Calculated properties

Compound; Space group; System; expt.; Theory; Volume [Å³/atom]
monoclinic Cs2Ho2PuS6; C2/m, #12; -; -; r2SCAN+rVV10; 30.6
antifluorite magnesium stannide; Fm-3m, #225; -; volume = 25.80 Å³/atom (diffraction); DFT (PBE); 26.4
L12 FePd3; Pm-3m, #221; +1.5% equibiaxial strain in (110); -; DFT (r2SCAN); 14.6
Y4CoPd; C2/c; -; -; DFT (r2SCAN); 25.6
monoclinic Al2TaNbO8; Cm, #8; -2% equibiaxial strain in (100); -; SevenNet-0+D3(BJ) (machine-learned potential); 11.7
scheelite-type SrMoO4; I41/a; -; volume = 14.71 Å³/atom (diffraction); DFT (r2SCAN); 14.6
tetragonal CrNiPt2; P4/mmm, #123; -; -; DFT (r2SCAN); 13.7
rhombohedral BiVCl6; R-3, #148; -2% [0001] uniaxial strain; -; DFT (PBEsol); 24.0
kesterite-type MgCu2SnSe4; -; -; -; PBEsol+D3(BJ); 22.9
Cr5Te4; I4/m; -; -; DFT (PBEsol); 18.3
monoclinic Au2GeO3; Cc, #9; -; -; MACE-MPA-0+D3(BJ) (machine-learned potential); 15.4
double perovskite Ca2AlTaO6; -; -; -; DFT (r2SCAN); 11.1